Simulation summary

## Cs2TaSCl5 [I4mm]
r2SCAN results
wavenumber of the lowest-lying optical phonon at the Brillouin zone centre (negative if imaginary): 47.71 cm⁻¹
average high-frequency dielectric constant: 3.017
isotropically averaged refractive index n(λ → ∞): 1.737
birefringence (n$_e$ − n$_o$): 0.055

## La4Se3S [Cmmm]
r2SCAN+rVV10 results
interband part of Im ε(ω) at a photon energy of 0.5 eV: 70
interband part of Im ε(ω) at a photon energy of 0.75 eV: 20
interband part of Im ε(ω) at a photon energy of 1 eV: 8.0
interband part of Im ε(ω) at a photon energy of 1.25 eV: 3.8
interband part of Im ε(ω) at a photon energy of 1.5 eV: 2.9
interband part of Im ε(ω) at a photon energy of 2 eV: 2.0

## ReIn$_2$H$_5$ [I4mm]
r2SCAN+rVV10 results
modulus of the indium nuclear quadrupole coupling e²Qq/h: 1031 MHz
position of the highest-frequency peak in the indium NQR spectrum: 172 MHz

## Nb3C2 [R-3c]
r2SCAN results
intraband plasma frequency: 3.91 eV
Fermi velocity v$_F$ (rms): 3.65 ×10⁵ m/s
interconnect figure of merit ρλ: 12.7 ×10⁻¹⁶ Ω m²
ω$_p$,min: 3.17 eV
maximum plasma frequency: 5.08 eV
resistivity × MFP along the best axis: 7.77 ×10⁻¹⁶ Ω m²

## Nb$_6$MnAl$_2$ [P$\bar{6}$2m]
r2SCAN results
μ$_{0M}$: 0.039 T
P(E$_F$): -8 %

## Sr2PtAu [P21/m]
r2SCAN results
computed band gap with SOC: 0.00 eV

## B2 HoMg (110) contact on trigonal Ge$_2$Sb$_2$Te$_5$ (0001)
r2SCAN+rVV10 with HSE06 band edges results
remark: this method failed a lab check: a barrier's change between two metals on one substrate; 4f levels left out
n-type Schottky barrier: -0.01 eV
p-type Schottky barrier: 0.34 eV

## Ca$_3$W$_3$N$_5$ [P$\bar{1}$]
r2SCAN results
remark: metallic, and in good metals electrons carry most of the heat
Pugh's ductility index (B/G): 2.26
speed of longitudinal sound waves: 4.95 km/s
transverse wave speed c$_T$: 2.61 km/s
mean sound velocity v$_m$: 2.92 km/s
T$_D$: 353 K
amorphous limit of the lattice thermal conductivity: 0.93 W/m-K

## Bi$_4$Mn$_3$ScO$_{12}$ [C2]
r2SCAN+U results
mean atomic volume: 13 A^3/atom

## FePdPt$_2$ [P4/mmm]
HSE06 results
computed VBM–CBM gap: 0.0 eV

## Sr$_2$CaSbO$_6$ [C2/m]
r2SCAN results
Curie point T$_c$: 102 K
MFA critical temperature T$_c$: 151 K
Curie-Weiss temperature θ$_{CW}$: 151 K
total magnon bandwidth W$_{mag}$: 669 meV

## Rb$_2$AgCl$_2$F$_2$ [I4/mmm]
r2SCAN results
electric field gradient V$_{zz}$ at Cl: 13.5 ×10²¹ V/m²
Cl-site field-gradient asymmetry parameter: 0.00
modulus of the chlorine nuclear quadrupole coupling e²Qq/h: 26.7 MHz
position of the highest-frequency peak in the chlorine NQR spectrum: 13.3 MHz
electric field gradient V$_{zz}$ at F: 12.6 ×10²¹ V/m²
F-site field-gradient asymmetry parameter: 0.11

## WPbO$_4$ [P2$_1$3]
r2SCAN results
reciprocal of the direction-averaged inverse hole effective mass: 4.265 m_0

## ZrRuIr$_2$ [P4/mmm]
r2SCAN results
mean Bader charge on zirconium atoms: 1.79 e
mean Bader charge on ruthenium atoms: -0.20 e
mean Bader charge on iridium atoms: -0.80 e

## Cs$_3$Bi(PO$_4$)$_2$ [P$\bar{3}$m1]
r2SCAN results
E$_{hull}$: 17 meV atom⁻¹
cohesive energy (E$_{coh}$): 4.67 eV atom⁻¹
density: 5.15 g/cm3
spin-orbit-corrected formation energy per atom: -2.213 eV atom⁻¹

## Ba$_2$CaLaSb$_2$ [P$\bar{4}$m2]
HSE06 results
wavenumber of the lowest-lying optical phonon at the Brillouin zone centre (negative if imaginary): -97.96 cm⁻¹

## Hf$_3$C$_2$ [R$\bar{3}$m]
r2SCAN results
CIELAB lightness L*: 71
a* value: 0.00
CIE 1976 b* coordinate: -1
C* (CIELAB color): 1

## Hf$_2$AlSn$_3$ [Amm2]
r2SCAN results
ρλ figure of merit along the worst transport axis: 37.7 ×10⁻¹⁶ Ω m²

## Ba$_2$RuIrGe$_2$ [P$\bar{4}$m2]
r2SCAN+rVV10 results
layer height h from lowest to highest nucleus: 5.26 angstrom
layer strain upon isolation from the bulk: -0.8 %
layer-to-layer distance in the crystal: 8.26 angstrom
minimum interatomic separation between neighbouring layers: 4.39 angstrom

## CaBi$_6$V$_4$O$_{20}$ [P$\bar{1}$], substitutional nitrogen impurity at the oxygen site ($\mathrm{N_{O}}$), crystallographic site 2i, (x, y, z) = (0.06, 0.81, 0.42)
r2SCAN with HSE06 band edges results
zero-phonon line energy E$_{ZPL}$ for capture of an electron by the defect with charge 0: 2.79 eV
relaxation energy for electron capture in charge state 0: 1.03 eV
average vibrational quantum for electron capture by a centre of charge 0: 63 meV
lower bound on the electron–phonon coupling strength (Huang–Rhys S) for electron capture at defect charge 0: 16.3
classical NMP barrier (e⁻ capture, initial charge state 0): 0.74 eV
emission peak energy for radiative electron capture in charge state 0: 1.75 eV

## K3Sm2TbTe6 [C2/m]
r2SCAN+rVV10 results
mean atomic volume: 36 A^3/atom

## tetradymite (Bi$_2$Te$_2$S), applied [1$\bar{1}$00]–[0001] shear of +2.25%
GW (G0W0@HSE06) results
computed VBM–CBM gap: 0.8 eV
expt.: unstrained Bi2Te2S (R-3m): band gap 0.22 eV (polycrystal, from the Seebeck coefficient against temperature)

## orthorhombic PtBaO₂ [Cmcm]
r2SCAN shifted to the HSE06 gap results
static index of refraction (electronic only): 2.28
high-frequency dielectric constant: 5.19
optical constant n at 589 nm: 2.48
Δn(λ → ∞): 0.397
birefringence at 589 nm: 0.730
direct absorption edge (α = 1 μm⁻¹): 1.89 eV

## MgCrTi(PO$_4$)$_3$ [R3c]
r2SCAN+U results
effective density of states for holes at T = 300 K: 4.4e+20 per cm³
separation of the two highest valence bands in the VBM spin channel: 0.00 eV
separation of the valence-band edges of the two spin channels: 0.72 eV

## AgCu$_2$Al (110) surface [P4mm], 6.5-Å-thick slab
GAM results
computed VBM–CBM gap: 0.0 eV

## Cs$_2$Ge$_2$BrCl$_5$ [Cm]
LDA results
mean atomic volume: 28 A^3/atom

## tetragonal TlInTe2 [I4/mcm], at 3 GPa
PBEsol results
remark: without LO-TO splitting
maximum zone-center phonon frequency (no LO-TO splitting): 191 cm⁻¹

## InP/InAlAs (81.25% In) heterostructure grown on InP(001)
HSE06 + SOC results
conduction band lineup (In$_{0.8125}$Al$_{0.1875}$As measured from InP): -0.204 eV
valence band lineup (InP measured from In$_{0.8125}$Al$_{0.1875}$As): -0.429 eV
computed energy gap of InP: 1.38 eV
computed energy gap of In$_{0.8125}$Al$_{0.1875}$As: 0.751 eV

## tetragonal Sn₂Cu₂Dy [I4/mmm]
PBEsol results
net magnetization: 0.9 μB per atom

## amorphous Zr0.7Nb0.3O2.15 on SiGe3
r2SCAN with hybrid band edges results
remark: a learned potential made the glass; this method failed its lab check
conduction band offset (CBO, Zr$_{0.7}$Nb$_{0.3}$O$_{2.15}$ minus SiGe$_3$): 1.269 eV
valence band offset (VBO, barrier for holes from SiGe$_3$ into Zr$_{0.7}$Nb$_{0.3}$O$_{2.15}$): 2.968 eV

## Ge/In$_{0.4375}$Ga$_{0.5625}$As$_{0.5}$P$_{0.5}$ heterostructure grown on Ge(110)
HSE06 + SOC results
remark: this method failed a lab check: barrier for electrons
conduction band lineup (In$_{0.4375}$Ga$_{0.5625}$As$_{0.5}$P$_{0.5}$ measured from Ge): 0.0167 eV

## Ni$_{0.492}$Cu$_{0.508}$ [Fm$\bar{3}$m], substitutionally disordered alloy
r2SCAN results
mean atomic volume: 11 A^3/atom